CoSnO2 (P6_3/mmc, hexagonal), fixed CrSnO2 cell by HISS -> lowest optical phonon at the zone centre (negative if imaginary) 48.62 cm⁻¹
CaAg2S2 (P-3m1) by PBEsol -> lowest optical phonon at the zone centre (negative if imaginary) 78.42 cm⁻¹
Mg2Zn3S5 (I-4m2), on the lattice of Mg2Zn3Se5 by PBEsol -> lowest optical phonon at the zone centre (negative if imaginary) 57.28 cm⁻¹, mean electronic relative permittivity 5.336, long-wavelength refractive index (mean over directions) 2.310, birefringence (extraordinary less ordinary index) -0.037
wurtzite ZnO (P63mc), +3% shear strain between [1-100] and [11-20] by PBEsol -> lowest optical phonon at the zone centre (negative if imaginary) 86.87 cm⁻¹
MgCl2 (I-42d) by PBEsol -> lowest optical phonon at the zone centre (negative if imaginary) 49.70 cm⁻¹, mean electronic relative permittivity 2.316, long-wavelength refractive index (mean over directions) 1.522, birefringence (extraordinary less ordinary index) 0.008; vs measured: MgCl2 (hexagonal): refractive index = 1.59 (at 589 nm, lower of two listed values)
Sr3BrCl5 (Amm2, orthorhombic), fixed Ba3BrCl5 cell by r2SCAN -> lowest optical phonon at the zone centre (negative if imaginary) 27.37 cm⁻¹, mean electronic relative permittivity 2.861, long-wavelength refractive index (mean over directions) 1.691
Y3Sc2Al2N7 (R-3m, rhombohedral) by PBEsol -> lowest optical phonon at the zone centre (negative if imaginary) 74.78 cm⁻¹
Ni2PtAl3 (Cmmm, orthorhombic), fixed Ni2CuAl3 cell by MACE-MPA-0 (machine-learned potential) -> lowest optical phonon at the zone centre (negative if imaginary) 73.87 cm⁻¹
TiMnTe4 (P-3m1, trigonal), shear strain of +0.75% between the [11-20] and [0001] directions by r2SCAN+rVV10 -> lowest optical phonon at the zone centre (negative if imaginary) 21.11 cm⁻¹
TiMoSe2Te2 (P-6m2) by r2SCAN+rVV10 -> lowest optical phonon at the zone centre (negative if imaginary) 21.80 cm⁻¹
Ag3SeF (R3, rhombohedral), fixed Ag3SF cell by r2SCAN -> lowest optical phonon at the zone centre (negative if imaginary) 50.10 cm⁻¹
HgCdSSe (R3m, rhombohedral) by LDA -> lowest optical phonon at the zone centre (negative if imaginary) 27.72 cm⁻¹
Te2Se (R3m, rhombohedral), at p = 1 GPa by rev-vdW-DF2 -> lowest optical phonon at the zone centre (negative if imaginary) 92.46 cm⁻¹, mean lattice thermal conductivity at 300 K 3.108 W/(m K), lattice thermal conductivity across the c axis at 300 K 3.964 W/(m K), lattice thermal conductivity along the c axis at 300 K 1.395 W/(m K), mean lattice thermal conductivity at 300 K with a single isotope of each element 3.146 W/(m K)
perovskite Ti3AlC by LDA -> lowest optical phonon at the zone centre (negative if imaginary) 226.5 cm⁻¹
CuScSn (P63mc) by r2SCAN -> lowest optical phonon at the zone centre (negative if imaginary) 99.55 cm⁻¹
ordered Al0.75In0.25As (P-43m, cubic), at p = 3 GPa by r2SCAN -> lowest optical phonon at the zone centre (negative if imaginary) 71.01 cm⁻¹, mean electronic relative permittivity 8.795, long-wavelength refractive index (mean over directions) 2.966, birefringence (extraordinary less ordinary index) 0.000
Na2NiH4 (I4/mmm, tetragonal) by r2SCAN -> lowest optical phonon at the zone centre (negative if imaginary) 169.1 cm⁻¹
calcite-type ZnCO3, at p = 6 GPa by PBEsol -> lowest optical phonon at the zone centre (negative if imaginary) 147.2 cm⁻¹, mean lattice thermal conductivity at 300 K 7.769 W/(m K), lattice thermal conductivity across the c axis at 300 K 7.570 W/(m K), lattice thermal conductivity along the c axis at 300 K 8.168 W/(m K), mean lattice thermal conductivity at 300 K with a single isotope of each element 7.921 W/(m K); vs measured: ZnCO3 (R-3c): thermal conductivity = 3.31 W/(m K) (polycrystal, 99% dense, 308 K, measured on a machined disk), thermal conductivity = 3.47 W/(m K) (polycrystal, 308 K, Birch-type apparatus on machined disks); ZnCO3 (smithsonite, R-3c) at ambient pressure: thermal conductivity = 2.56 W/(m K) (298 K)
ZnMnSn (P4/nmm, tetragonal) by HSE06 (remark: not the ground state) -> lowest optical phonon at the zone centre (negative if imaginary) 66.40 cm⁻¹
MnNiPdSe6 (P312) by r2SCAN+rVV10 (remark: not the ground state) -> lowest optical phonon at the zone centre (negative if imaginary) 91.91 cm⁻¹
ordered Sn0.375Si0.125Ge0.5 (Amm2, orthorhombic), ε_biax = +1% in the (100) plane, all other strains zero by PBEsol -> lowest optical phonon at the zone centre (negative if imaginary) 41.17 cm⁻¹
L12 AuCu3 (Pm-3m, cubic) by PBEsol -> lowest optical phonon at the zone centre (negative if imaginary) 124.5 cm⁻¹
Ti2CuGe (P4/mmm, tetragonal) by PET-OMat-S (machine-learned potential) -> lowest optical phonon at the zone centre (negative if imaginary) 121.6 cm⁻¹
MgSnO2 (I4mm) by rVV10 -> lowest optical phonon at the zone centre (negative if imaginary) 200.0 cm⁻¹